Ca2BiCrO6 (Cmc21) / r2SCAN+U / Curie Weiss temperature: 3.5 K
NbMnIrGa (F-43m) / DFT (r2SCAN) / Curie Weiss temperature: -529 K
C8H10MnN4O6 (P21/c) / r2SCAN+rVV10 / Curie Weiss temperature: -1.4 K
CsRbFe2Cl8 (C2/m) / r2SCAN+U+rVV10 / Curie Weiss temperature: -2.1 K
Y5V2O12 (C2/m) / r2SCAN+U / Curie Weiss temperature: 607 K
C8H24Cu5N34 (P-1) / DFT (r2SCAN) / Curie Weiss temperature: -65 K
V4CSe5 (C2/m) / DFT (r2SCAN) (remark: With all its spins parallel, the crystal lies 75 meV per spin above this order in r2SCAN, which is far less than in the model. So its spins don't follow the model, and none of these values can be relied on) / Curie Weiss temperature: -624 K
manganese gallium selenide (I-4) / DFT (r2SCAN) / Curie Weiss temperature: -39 K [observed: Curie-Weiss temperature -23 K (give or take 2, by magnetic susceptibility, on a powder)]
B19 VPt / DFT (r2SCAN) / Curie Weiss temperature: -699 K
MgCoSnO4 (Imma) / r2SCAN+U / Curie Weiss temperature: -21 K
Mn3GeBr8 (R-3m) / r2SCAN+U+rVV10 / Curie Weiss temperature: 2.0 K
ZnNi4O8 (R-3m) / r2SCAN+U / Curie Weiss temperature: -63 K